DFT results

Cu1 In1 Rh1 Zr1 (space group F-43m, no. 216) by r2SCAN → bulk modulus 154 GPa
B7 Be1 Hf4 (space group P-6m2, no. 187) by r2SCAN → bulk modulus 239 GPa
Na5 Nd1 O16 W4 (space group I4_1/a, no. 88) by r2SCAN → bulk modulus 54 GPa
Fe2 Pd4 Sn5 Ti2 Zr3 (space group P4_2/nmc, no. 137) by r2SCAN → bulk modulus 125 GPa
Co3 Mo1 Si2 (space group P4/mmm, no. 123) by PBEsol → bulk modulus 257 GPa
Al10 Mo1 W1 (space group P321, no. 150), periodic 2/2 multilayer by PET-OMat-S (machine-learned potential) → bulk modulus 143 GPa
fluorite-type PtSn2 (space group Fm-3m, no. 225) by r2SCAN → bulk modulus 105 GPa
Ga1 Sc4 Te3 (space group Pm-3m, no. 221) by r2SCAN+rVV10 → bulk modulus 71 GPa
SrCaPtCu (space group F-43m) by PBEsol → bulk modulus 53 GPa
β-Ta2H by r2SCAN → bulk modulus 214 GPa
La2Pd4AlGe3 (space group P-4m2) by r2SCAN → bulk modulus 116 GPa
Ag1 Ba3 O9 Sb2 (space group P-3m1, no. 164) by r2SCAN → bulk modulus 131 GPa
Si1 Te1 Y2 (space group R-3m, no. 166) by r2SCAN → bulk modulus 64 GPa
Al4 Ca2 Pt3 Rh1 (space group P-4m2, no. 115) by r2SCAN → bulk modulus 117 GPa
Al1 Au2 Zr1 (space group Fm-3m, no. 225) by r2SCAN → bulk modulus 151 GPa
alpha-Sn by LAK → bulk modulus 36 GPa; vs expt.: bulk modulus 43 GPa (diamond cubic (alpha))